Calculated properties

## Tl₂Fe₃S₄ in Ibam
r²SCAN results
average volume per atom: 21.7 A^3/atom
expt.: volume 21.13 Å³/atom (diffraction)

## Tl₂HgSnSe₄ in I4̄2m
r2SCAN+rVV10 results
average volume per atom: 27.9 A^3/atom

## Sr₂SnB₆S₁₂ in Cc
r²SCAN results
average volume per atom: 22.3 A^3/atom

## CaAgAs in Pnma
r²SCAN results
average volume per atom: 21.5 A^3/atom
expt.: CaAgAs (P-62m): volume 21.32 Å³/atom (diffraction)

## Pt₂Ga₃ in P3̄m1
rev-vdW-DF2 results
average volume per atom: 16.8 A^3/atom
expt.: volume 15.95 Å³/atom (diffraction)

## ordered Sr₀.₅Ca₀.₅S in P4/mmm
GGA-PBE results
average volume per atom: 25.7 A^3/atom

## Hf₃TaB₈ in P6/mmm
PET-OMAD-S (machine-learned potential) results
average volume per atom: 9.5 A^3/atom

## sinoite (Si₂N₂O)
GGA-PBEsol results
average volume per atom: 12.0 A^3/atom
expt.: volume 11.70 Å³/atom (diffraction)

## ZrHfCN in P4/mmm
r²SCAN results
average volume per atom: 12.3 A^3/atom

## InGeSbSe₄ in R3m
r2SCAN+rVV10 results
average volume per atom: 25.0 A^3/atom

## wurtzite MgS in P63mc
PBE+D3(BJ) results
average volume per atom: 22.7 A^3/atom
expt.: MgS (Fm-3m): volume 17.61 Å³/atom (diffraction)

## SrRhIO₆ in P312
r2SCAN+rVV10 results
average volume per atom: 13.9 A^3/atom

## Na₄PdF₂ in I4/mmm
r²SCAN results
average volume per atom: 16.3 A^3/atom

## Ra₂MgUO₆ in Fm3̄m
HSE06 results
average volume per atom: 15.2 A^3/atom

## K₂Pt in Fm3̄m
LDA results
average volume per atom: 32.0 A^3/atom

## NiCuRu in P3m1
PET-OMat-S (machine-learned potential) results
average volume per atom: 12.3 A^3/atom

## maldonite (Au₂Bi)
GGA-PBEsol results
average volume per atom: 20.9 A^3/atom
expt.: volume 20.87 Å³/atom (diffraction)

## Rb₄BaS₃ in Imm2
r²SCAN results
average volume per atom: 42.2 A^3/atom

## NaNi₂O₄ in P2₁/m
r2SCAN+U results
average volume per atom: 11.0 A^3/atom

## 3C-SiC, uniaxially strained by -2% along [001]
GGA-PBEsol results
average volume per atom: 10.3 A^3/atom
expt.: unstrained SiC (F-43m): volume 10.35 Å³/atom (diffraction)

## NiCu₅ in P4/mmm, uniaxially strained by +1% along [100]
MEAM (force field) results
average volume per atom: 11.7 A^3/atom

## AgMnTe2 in I-42d
GGA-PBE results
average volume per atom: 30.8 A^3/atom

## Sr₂Hf₂Ta₂O₁₁ in P1̄
HSE06 results
average volume per atom: 12.7 A^3/atom

## LiRhTiO₄ in Imma
r2SCAN+rVV10 results
average volume per atom: 10.4 A^3/atom